Measured properties

UBe13 (Fm-3c, Z = 8, 298 K, x-ray diffraction) was studied experimentally, and its unit cell volume equals 1080 Å³.

NaIO3 (Pnma, 20 atoms per cell, diffraction) was studied experimentally, and its unit cell volume equals 296 Å³.

W5Si3 (W5Si3 type, I4/mcm, 32 atoms per cell) was studied experimentally, and its unit cell volume equals 462 Å³.

FeP (orthorhombic MnP-type, Pnma, Z = 4, 300 K, Pnma setting, diffraction) was studied experimentally, and its unit cell volume equals 93 Å³.

ThFe2Si2 (I4/mmm, Z = 2, diffraction) was studied experimentally, and its unit cell volume equals 160 Å³.

As measured, C6H11O3N (P21, 42 atoms per cell, 120 K, diffraction) is found to have a unit cell volume of 337 Å³.

As measured, Ga5Ir3 (P-4n2, Z = 4, diffraction) is found to have a unit cell volume of 482 Å³.

As measured, Mn2O3 (bixbyite, Ia-3, 80 atoms per cell) is found to have a unit cell volume of 831 Å³.

K3AlAs2 (P-1, Z = 8, diffraction) was studied experimentally, and its unit cell volume equals 1520 Å³.

ZrV2 (Fd-3m, 24 atoms per cell) was studied experimentally, and its unit cell volume equals 414 Å³.

YbPd3 (Pm-3m, Z = 1, diffraction) was studied experimentally, and its unit cell volume equals 66 Å³.

PuSb (Fm-3m, 8 atoms per cell) was studied experimentally, and its unit cell volume equals 243 Å³.

CdSb6S8I4 (P-1, Z = 1, diffraction) was studied experimentally, and its unit cell volume equals 540 Å³.

KHgC3S3N3 (P21/m, Z = 2, 293 K, diffraction) was studied experimentally, and its unit cell volume equals 457 Å³.

As measured, Na2Ti2As2O (anti-K2NiF4 type, I4/mmm, Z = 2) is found to have a unit cell volume of 253 Å³.

Ba4LiTa3O12 (8H perovskite, P63mc, 40 atoms per cell) was studied experimentally, and its unit cell volume equals 556 Å³.

As measured, Nd3GaFeSe7 (P63, Z = 2, 293 K, diffraction) is found to have a unit cell volume of 582 Å³.

Cs6Bi4O9 (P-1, 38 atoms per cell, diffraction) was studied experimentally, and its unit cell volume equals 949 Å³.

As measured, Li2Pt3B (filled β-Mn type, P4332, Z = 4) is found to have a unit cell volume of 308 Å³.

PuIr2 (MgCu2 type, Fd-3m, 24 atoms per cell) was studied experimentally, and its unit cell volume equals 424 Å³.

As measured, LiMgPdGe (alloy, F-43m, Z = 4, powder X-ray diffraction) is found to have a unit cell volume of 235 Å³.

As measured, Fe(OH)2 (hexagonal, P-3m1, 5 atoms per cell) is found to have a unit cell volume of 42 Å³.

As measured, Li3N (β, P63/mmc, 8 atoms per cell) is found to have a unit cell volume of 69 Å³.

HoB6 (CaB6 type, Pm-3m, Z = 1) was studied experimentally, and its unit cell volume equals 69 Å³.